Compound	Symmetry	Method	Result	experimental value
Ba2MnNbO6	I4/mmm	HSE06	ion-clamped dielectric constant 4.94; refractive index (RI) 2.22; birefringence 0.150; below-bandgap Fresnel reflectance 0.144; electronic dipole polarizability 18.2 Å³ per formula unit	-
ZnNiP2O7	P21/c	r²SCAN+U and HSE06	ion-clamped dielectric constant 2.96; ionic dielectric constant 4.52; refractive index (RI) 1.72; birefringence 0.025; below-bandgap Fresnel reflectance 0.070; electronic dipole polarizability 11.2 Å³ per formula unit	-
MoAl₂O₆	P4₂/mnm	HSE06	ion-clamped dielectric constant 4.82; refractive index (RI) 2.20; birefringence 0.129; below-bandgap Fresnel reflectance 0.140; electronic dipole polarizability 11.5 Å³ per formula unit	-
Y2Ti2O7	C2/m	r2SCAN	ion-clamped dielectric constant 3.87; ionic dielectric constant 10.7; refractive index (RI) 1.97; birefringence 0.073; below-bandgap Fresnel reflectance 0.106; electronic dipole polarizability 18.9 Å³ per formula unit	Y2Ti2O7 (Fd-3m): refractive index 2.34 (quoted bulk value)